First-principles data

Within HSE06, Cs2GeBr4 [Cmcm] is found to have a theoretical direct gap Eg^dir of 1.93 eV.
Within HSE06, NpLiO4 [#166] is found to have a theoretical direct gap Eg^dir of 2.85 eV.
Within HSE06, LaZnSbO [P4/nmm] is found to have a theoretical direct gap Eg^dir of 0.59 eV.
PaOF3 [#8] was studied in HSE06, where its theoretical direct gap Eg^dir equals 5.17 eV.
Ba3P14 [#2] was studied in HSE06, where its theoretical direct gap Eg^dir equals 2.15 eV.
Cu3TlSe2 [#12] was studied in HSE06, where its theoretical direct gap Eg^dir equals 0.93 eV.
Within r2SCAN+U, FeCa3SrO5 [#10] is found to have a theoretical direct gap Eg^dir of 2.90 eV.
Ga2ZnSiSb4 [#121] was studied in HSE06+D3, where its theoretical direct gap Eg^dir equals 1.29 eV, its volumetric mass density equals 5.54 g/cm^3 and its energy relative to the most stable decomposition products equals 32 meV/atom.
I-phase MoCu2S4 was studied in HSE06, where its theoretical direct gap Eg^dir equals 2.28 eV.
LuYS3 [Pnma] was studied in HSE06, where its theoretical direct gap Eg^dir equals 1.61 eV.
CsBi2Br7 [P-1] was studied in HSE06, where its theoretical direct gap Eg^dir equals 3.73 eV.
Within HSE06, BOBr [P41] is found to have a theoretical direct gap Eg^dir of 5.63 eV.
When CsBiS2 (β, CsSbS2 type, P21/c) is measured, the band gap is 1.43 eV. CsBiS2 [R-3m] was studied in HSE06, where its theoretical direct gap Eg^dir equals 2.36 eV.
BaSiF6 [#216] was studied in PBE, where its theoretical direct gap Eg^dir equals 7.60 eV.
YLuCl3 [#12] was studied in HSEsol, where its theoretical direct gap Eg^dir equals 1.39 eV, its volumetric mass density equals 4.98 g/cm^3 and its energy relative to the most stable decomposition products equals -1 meV/atom.
Within r2SCAN+U, Ti2K2O5 [#15] is found to have a theoretical direct gap Eg^dir of 3.90 eV.
Within HSE06, AuGeAs [R3m] is found to have a theoretical direct gap Eg^dir of 1.94 eV.
Ba2H5P3O9 [#1] was studied in HSE06, where its theoretical direct gap Eg^dir equals 7.55 eV.
As measured, GaAsO4 (P3121) has a density of 4.2 g/cm³ (hexagonal). Within HSE06, α-GaAsO4 is found to have a theoretical direct gap Eg^dir of 5.54 eV, a volumetric mass density of 4.03 g/cm^3 and an energy relative to the most stable decomposition products of -87 meV/atom.
Within HSE06, AlTlSe2 [#140] is found to have a theoretical direct gap Eg^dir of 1.13 eV, a volumetric mass density of 6.03 g/cm^3 and an energy relative to the most stable decomposition products of 17 meV/atom.
Within HSEsol, GaNaTe2 [#140] is found to have a theoretical direct gap Eg^dir of 1.00 eV and a volumetric mass density of 5.19 g/cm^3.
zinc-blende CoO was studied in r2SCAN+U, where its theoretical direct gap Eg^dir equals 1.59 eV.
ThBeB2O6 [#4] was studied in HSE06, where its theoretical direct gap Eg^dir equals 6.47 eV.
Experiment gives Tl2InGaTe4 (alloy, I4/mcm) a band gap of 0.85 eV (thermal gap from resistivity and Hall carrier density). Tl2InGaTe4 [I-42m] was studied in HSE06, where its theoretical direct gap Eg^dir equals 1.02 eV.
Cs3HgH4F [I4/mcm] was studied in HSE06, where its theoretical direct gap Eg^dir equals 4.50 eV.
In experiments on Tl3AsS4 (Pnma), the band gap is 1.8 eV. Tl3AsS4 [#217] was studied in HSE06, where its theoretical direct gap Eg^dir equals 2.10 eV.
Within HSE06, NaSiON [#29] is found to have a theoretical direct gap Eg^dir of 5.64 eV.
Within HSE06, RbInO4H4 [#5] is found to have a theoretical direct gap Eg^dir of 5.33 eV.
Within HSE06, AlRbS2 [#15] is found to have a theoretical direct gap Eg^dir of 4.32 eV and a volumetric mass density of 2.50 g/cm^3.
WLaBaLiO6 [#4] was studied in HSE06, where its theoretical direct gap Eg^dir equals 4.91 eV, its theoretical band gap including spin-orbit coupling equals 4.72 eV, its volumetric mass density equals 7.05 g/cm^3 and its energy relative to the most stable decomposition products equals -2 meV/atom.
Within HSE06, Ga2CdSiN4 [#121] is found to have a theoretical direct gap Eg^dir of 3.22 eV, a volumetric mass density of 6.04 g/cm^3 and an energy relative to the most stable decomposition products of 91 meV/atom.
CsPF6He2 [#225] was studied in r2SCAN0, where its theoretical direct gap Eg^dir equals 11.53 eV, its volumetric mass density equals 2.44 g/cm^3 and its energy relative to the most stable decomposition products equals 26 meV/atom.